First-principles data

## Li8N2Se (space group I41md), Li vacancy, site 4a at 0 0 0.42, in the growth that favours it most
r²SCAN with HSE06 band edges results
remark: further charges may be stable
formation energy with Fermi level in mid gap: 0.43 eV

## monoclinic ferric arsenate
r²SCAN+rVV10 results
density: 4.37 g/cm³
energy above competing phases: 21 meV/atom
cohesive energy: 4.73 eV/atom
experiment: density = 4.32 g/cm³ (monoclinic, single crystal, specific gravity)

## Hf2Si on BAs(001)
r²SCAN with HSE06 band edges results
remark: this method failed its lab check
electron barrier: 1.12 eV
hole barrier: 0.64 eV

## Al4Ag5Ba2Ge (space group Amm2, #38)
r2SCAN results
field gradient Vzz (Al): -1.52 ×10²¹ V/m²
field gradient's asymmetry (Al): 0.98
quadrupole coupling size (Al): 5.37 MHz
highest NQR line (Al): 1.43 MHz
field gradient Vzz (Ge): -6.30 ×10²¹ V/m²
field gradient's asymmetry (Ge): 0.06

## FeTaGe (space group Pnma, #62)
r2SCAN results
volume: 14.5 Å³ per atom

## FeAlSb (space group P3m1)
r²SCAN+rVV10 results
energy of formation: -0.03 eV per atom

## Zn4CdS5 (space group R3m, #160), constrained to the CdZn4Se5 lattice
HSE06 results
calculated smallest direct gap: 2.251 eV
experiment: Zn4CdS5 (alloy, F-43m): band gap = 3.25 eV (film, 190 nm, optical absorption)

## SnGaCo (space group F-43m, #216)
LDA results
energy of formation: -0.18 eV per atom

## AlCaBaF7 (space group P2/c, #13)
r2SCAN results
elastic constant (C44): 24.1 GPa
elastic constant (C55): 24.0 GPa
elastic constant (C66): 41.0 GPa
elastic constant (C15): -5.7 GPa
elastic constant (C25): 6.0 GPa
elastic constant (C35): -4.3 GPa

## Ga2CaAs2O7 (space group R32, #155), electrons in the conduction band
r²SCAN + spin-orbit coupling results
Seebeck coefficient at 900 K (doping 1e+18 per cm³): -743 μV/K
Seebeck coefficient at 900 K (doping 1e+19 per cm³): -544 μV/K
Seebeck coefficient at 900 K (doping 1e+20 per cm³): -346 μV/K
Seebeck coefficient at 900 K (doping 1e+21 per cm³): -145 μV/K

## cubic Rb2O(110)/cubic Ca3SnO(110) interface, fit 3
r²SCAN+rVV10 with HSE06 band edges results
valence offset (film less substrate): -2.81 eV
conduction offset (film less substrate): -0.306 eV

## trivanadium pentoxide(001) surface (space group P2/c, #13), outermost layer half a plane of O, subsurface 2 O and 2 V, from the bulk band edges
r²SCAN+U results
surface electron affinity: 4.49 eV

## CsH2ClF8 (space group P-1, #2)
r2SCAN results
electron mass (at 6° from [1−10]): 2.7 m_e
electron mass (at 7° from [110]): 21 m_e

## Ga3InAsSb3 (space group P3m1, #156)
r²SCAN+SOC results
energy of formation: -0.22 eV per atom

## Al3CoTa2 (space group R-3m, #166), uniaxial [11-20] strain of +0.5%
SevenNet-l3i5 (machine-learned potential) results
lowest optical phonon at the zone centre (negative if imaginary): 68.47 cm⁻¹

## palladium dioxide (space group P63mc, #186), (0001)-plane biaxial strain: +1%
rev-vdW-DF2 results
remark: without LO-TO splitting
top optical phonon: 575 cm⁻¹